Calculated properties

1. orthorhombic Na2CuAs (#63): r2SCAN+rVV10 with independent particles and HSE06's gap, at long wavelengths IPA birefringence Δn(0) in the static limit 0.866, independent-particle refractive index in the long-wavelength limit 3.01
2. CdAs2O6 (P-31m), +0.75% uniaxial strain along [0001]: PBEsol cell length a 4.874 Å, c lattice constant 4.925 Å, theoretical density 5.870 g/cc, average nearest-neighbour interatomic distance 1.903 Å, minimum first-shell coordination distance d_min of As 1.851 Å, largest As–ligand distance in the first coordination shell 1.851 Å; vs expt.: unstrained CdAs2O6 (PbSb2O6 type, P-31m): a = 4.83, c = 4.87 Å
3. BaPtHg (P63/mmc): r2SCAN+rVV10 rigidity modulus 14 GPa, Young modulus 39 GPa
4. trigonal LuAgCd3Se5 (#156): DD-RSH-CAM with spin-orbit coupling offset of the lowest direct gap above the band gap calculated with DD-RSH-CAM 0.00 eV
5. trigonal LaAgO2 (#156): r2SCAN computed band-gap energy 1.9 eV
6. trigonal BaCd2P2 (#164): r2SCAN K_0 56 GPa
7. tetragonal NaAlS2 (#122): r2SCAN volume per atom 22 A^3/atom
8. monoclinic KTlPb2S3 (#5): r2SCAN+rVV10 theoretical density 6.49 g/cc, atomisation energy per atom 3.39 eV/atom
9. zinc-blende GaAs (F-43m): PET-OMat-S (machine-learned potential) isotropic average of the lattice thermal conductivity tensor at 300 K 30.84 W/m·K, average κ_L at 300 K (isotopically pure) 31.44 W/m·K; vs expt.: thermal conductivity 46 W/(m K) (typical value)
10. cubic Ir2Sb (#225): AM05 average DOS within approximately ±0.2 eV of the Fermi level 0.322 states/eV per atom, average Fermi velocity 9.992 10⁵ m/s, VRH shear modulus G 69.17 GPa, modulus of elasticity (Hill average) 187.9 GPa, C11 326.2 GPa, C12 168.7 GPa
11. In2SeS (Cm), sheet, 1 layer: PBE+D3(BJ) energy of cleavage 0.3 J m⁻²
12. trigonal TiO2 (#154): GW (G0W0@PBE) computed smallest direct gap 5.713 eV; vs expt.: TiO2 (anatase, I41/amd): smallest direct gap 3.5 eV
13. ScGaN2 (R-3m): LDA ε_s 43
14. monoclinic TaSnSe4 (#10), two-dimensional crystal, 1 monolayer: PBE+D3(BJ) energy of cleavage 0.4 J m⁻²
15. layered LiCoO2 (#166): PBEsol C33 225.7 GPa, C44 62.98 GPa, polycrystalline Poisson's ratio ν (Hill average) 0.259, speed of sound (longitudinal, polycrystalline) 7.420 km s⁻¹, polycrystalline transverse sound velocity 4.230 km s⁻¹, Debye characteristic temperature from elastic data 703.0 K; vs expt.: Poisson's ratio 0.24 (pulse-echo ultrasound), longitudinal speed of sound 6.961 km/s (polycrystal, 95% dense, ultrasonic pulse-echo), transverse speed of sound 4.09 km/s (roughly, at 95% of full density, by pulse-echo ultrasound, on a textured polycrystal)
16. TaNb2VO10 (Amm2): PBE lowest Γ-point phonon frequency excluding acoustic modes (imaginary reported as negative) -143.0 cm⁻¹